formula; symmetry; case; theory; remark; total magnetic moment per atom [Bohr magnetons per atom]; observed
CsVAs2O7; C2; under biaxial strain of +1.5% in the (010) plane; vdW-DF-cx; -; 0.18; -
Cs3Sr2UO6; C2/m; -; r2SCAN+U; -; 0.08; -
Be2SiO4; Pmn21; -; DFT-r2SCAN; -; 0.00; -
Cs2TeSe2; Cmc21; -; r2SCAN+rVV10; -; 0.00; -
Zr4VC4; I4/m; -; DFT-PBEsol; -; 0.08; -
Hf2VS2Se4; Cm; under biaxial strain of +2% in the (001) plane; rev-vdW-DF2; -; 0.13; -
K3MoS4; I-43m; -; DFT-r2SCAN; -; 0.12; -
CrTe2; P63mc; -; r2SCAN+rVV10; -; 0.85; CrTe2 (P-3m1): saturation moment per atom = 0.5667 μB
ordered Cd2Sn0.25Si0.75O4; C222; -; DFT-HSE06; -; 0.00; -
Cs3Ti3Te11; P21/c; -; r2SCAN+rVV10; -; 0.00; -
Mg2Sc3CrS8; R-3m; -; DFT-r2SCAN; -; 0.00; -
Ni2Pd8Ga; C2/m; ferromagnetic; DFT (LDA); doubtful: the smearing may have much effect on the result; 0.20; -
BaSbF5; Pbcm; -; r2SCAN+rVV10; -; 0.00; -
LiPbUCl6; P-31c; -; r2SCAN+U; -; 0.33; -
LuTi5Pt5AuGe6; Pmm2; -; DFT-r2SCAN; -; 0.00; -
C14H10CuO4; P21/c; -; r2SCAN+rVV10; -; 0.03; -